Computed values

* TaNb12Bi3 (Pmmm): r2SCAN meta-GGA V/N 19.0 Å3/atom
* Mn6Nb7 (#166): r2SCAN meta-GGA V/N 15.7 Å3/atom
* Al2Ga2In3As7 (#160): r2SCAN meta-GGA V/N 25.2 Å3/atom
* C27H20OS2 (#2): rVV10 V/N 10.2 Å3/atom
* In3Ni2Mn (#123): GGA-PBEsol V/N 15.5 Å3/atom
* GaCoRuZr (#216): r²SCAN-L V/N 14.6 Å3/atom
* Ga2AuZr (#123): HSE06 hybrid DFT V/N 17.5 Å3/atom
* Pt7Ta (#225): PET-MAD-S 1.6 (machine-learned potential) V/N 15.5 Å3/atom
* SrPd3Si2 (C2/m): r2SCAN meta-GGA V/N 18.2 Å3/atom
* Ra2CrF6 (Cmce): r²SCAN+U V/N 16.7 Å3/atom
* PbSn2Si (#187), -3% [0001] uniaxial strain: HSE06 hybrid DFT V/N 31.7 Å3/atom
* PtSi (P4/nmm): HSEsol+SOC V/N 14.0 Å3/atom; vs expt.: PtSi (Pnma): volume 14.95 Å³/atom (diffraction)
* Sn4CGe3 (#156): HSE06 hybrid DFT V/N 25.3 Å3/atom
* Bi2ErTl3S6 (#12): r²SCAN+rVV10 V/N 26.3 Å3/atom
* Ga3IrCa (#107): r2SCAN meta-GGA V/N 19.2 Å3/atom
* Sr2ZnAsSb (P21/m): DFT-LDA V/N 29.0 Å3/atom